DFT results

formula & space group & case & method & remark & result & observed \\
\hline
CsGa$_{2}$NaTe$_{4}$ & I422 & - & HSEsol & - & calculated least direct gap 1.68 eV; density 5.14 g/cm³ & - \\
1T-NbTe$_{2}$ & P-3m1 & - & r²SCAN+rVV10 & the magnetic order is undecided & largest atomic moment 0.21 μB; magnetisation 0.00 T; size of the spin polarisation at Fermi level 0.0 %; lead of parallel spins over the best other order -2 meV per magnetic atom & - \\
fluorite-type Ga$_{2}$Pt & Fm-3m & - & r2SCAN meta-GGA & - & density 10.63 g/cm³; cohesive energy 4.42 eV/atom; states at Fermi level 0.36 per eV per atom & - \\
Cs2(NO3)F & Cm & - & r2SCAN meta-GGA & - & formation energy -1.5 eV/atom & - \\
CdZnOF2 & R3m & - & rev-vdW-DF2 & - & density 5.50 g/cm³; energy above competing phases 163 meV/atom & - \\
InO & I4/mmm & - & r2SCAN meta-GGA & - & formation energy -1.5 eV/atom & - \\
AlGaW$_{6}$ & Pm-3 & - & MACE-MPA-0 (machine-learned potential) & - & shear modulus (Hill average) 137.1 GPa; Young's modulus (Hill average) 355.2 GPa; elastic constant C11 542.4 GPa; elastic constant C12 162.6 GPa; elastic constant C44 110.0 GPa; Poisson's ratio (Hill average) 0.295 & - \\
Ti6CSb2N & Fm-3m & - & GGA-PBE & - & density 6.11 g/cm³; energy above competing phases 127 meV/atom; cohesive energy 5.72 eV/atom; states at Fermi level 1.19 per eV per atom & - \\
IIn & Cmcm & - & r²SCAN+rVV10 & - & lowest optical vibration at Γ 20 cm⁻¹; highest vibration at Γ, with the longitudinal shift 110 cm⁻¹ & - \\
(110) PTa surface & I4$_{1}$md & 4.7 Å film & HSE06 hybrid DFT & - & calculated band gap 0.0 eV & bulk PTa (I41md): band gap = 0 eV (metallic, no gap) \\
LiO$_{3}$Sb & R-3 & - & r2SCAN meta-GGA & - & density 5.19 g/cm³; energy above competing phases 30 meV/atom; cohesive energy 4.35 eV/atom & - \\
BaHRb$_{3}$Te$_{2}$ & I4mm & - & HSE06 hybrid DFT & - & calculated band gap 2.7 eV & - \\
KV3O6(SeO3)(TeO3) & P63 & - & r2SCAN meta-GGA & without LO-TO splitting & highest zone-center phonon frequency 970 cm-1 & - \\
PbSe$_{2}$Ta & P-6m2 & - & GGA-PBE & - & density 9.09 g/cm³; energy above competing phases -3 meV/atom; cohesive energy 4.74 eV/atom; states at Fermi level 0.48 per eV per atom & - \\
Ta$_{7}$Ti & I4/mmm & - & r2SCAN meta-GGA & - & formation energy 0.0 eV/atom & - \\
chalcopyrite CuBSe2 & I-42d & - & r²SCAN+rVV10 & - & density 5.77 g/cm³; cohesive energy 4.15 eV/atom & - \\
stannite CdCu$_{2}$GeS$_{4}$ & - & - & GGA-PBE & - & calculated band gap 0.3 eV & CdCu2GeS4 (orthorhombic, Pmn21): band gap = 2.05 eV \\
AlSb & R-3m & 2D slab, 3 layers & PBE+D3(BJ) & - & cleavage energy 0.7 J/m2 & - \\
rutile-type O$_{2}$Si & - & -1% uniaxial strain along [110] & non-SCC DFTB (tight binding) & - & volume 7 Å³/atom & unstrained O2Si (P42/mnm): volume = 7.77 Å³/atom (300 K, diffraction) \\
L11 CuPt & - & +3% uniaxial strain along [0001] & GGA-PBEsol & doubtful & density of states within about 0.2 eV of the Fermi level 0.411 states/eV per atom & - \\
Ge$_{2}$TaZr & R-3m & - & GGA-PBE & - & lowest optical phonon at the zone centre (negative if imaginary) 122.2 cm⁻¹ & - \\
Co3Ge & Fm-3m & - & r2SCAN meta-GGA & - & largest atomic moment 1.85 μB; magnetisation 1.15 T; size of the spin polarisation at Fermi level 54 %; lead of parallel spins over the best other order 116 meV per magnetic atom & - \\
AlInP$_{2}$ & P-4m2 & - & PBE+D3(BJ) & - & mean electron effective mass 0.31 m_e & - \\
Ga$_{3}$In & Pmmm & - & GGA-PBEsol & - & density of states within about 0.4 eV of the Fermi level 0.416 states/eV per atom & - \\